Calculated properties

Task: estimate the vdW-DF-C09 result for B1 In1 P1 Sb1 (R3m) (-1.5% biaxial strain in the (0001) plane).
Answer: volume 21.6 Å³ per atom

Q: What does r2SCAN meta-GGA give for gallium(III) phosphide (GaP)?
A: The calculated least direct gap is 2.36 eV.
As measured, it has a smallest direct gap of 2.78 eV (zincblende, 300 K, at zone centre).

Q: What does r2SCAN meta-GGA give for Ca2MoRu3B4 (P2/m)?
A: The density is 6.35 g/cm³, the energy above competing phases is 73 meV/atom, the cohesive energy is 5.66 eV/atom and the states at Fermi level is 0.46 per eV per atom.

Task: estimate the r²SCAN+rVV10 result for In1 K1 Mg1 Sb2 (Pmc2_1).
Answer: volume 32.6 Å³ per atom

Q: What does SCAN give for LiGa2Ge (Fm-3m) (remark: doubtful)?
A: The mean Fermi velocity is 7.556 10⁵ m/s.

Task: estimate the GW (G₀W₀@PBE) result for potassium hexachloroniobate(V) (KNbCl6) (F-43m).
Answer: calculated smallest direct gap 4.178 eV

Task: estimate the r²SCAN+U result for Li3 Ni4 O8 (P-1).
Answer: volume 8.9 Å³ per atom

Task: estimate the r2SCAN meta-GGA result for cadmium(II) telluride (CdTe) (+2.4% biaxial strain in the (001) plane).
Answer: hole mass (harmonic mean over directions) 0.199 m_e, energy relative to the unstrained cell 4.766 meV/atom and mean in-plane stress, positive in tension 0.903 GPa
In experiments on unstrained CdTe (F-43m), the hole mass is 0.72 mₑ (of the heavy hole).

Q: What does GW (G₀W₀@PBE) give for GaBAs2 (P-4m2)?
A: The calculated smallest direct gap is 1.201 eV.

Task: estimate the r²SCAN+rVV10 result for lutetium carbodiimide (Lu2(CN2)3) (R32).
Answer: volume 15.0 Å³ per atom
As measured, it has a volume of 15.16 Å³/atom (293 K, diffraction).

Q: What does r2SCAN meta-GGA give for Bi2 O1 Sr4 (I4/mmm) (no spin)?
A: The shear modulus is 29 GPa and the Young's modulus is 70 GPa.

Task: estimate the optB86b-vdW result for Al2 Ge1 I8 (C2/m).
Answer: energy of formation -0.56 eV per atom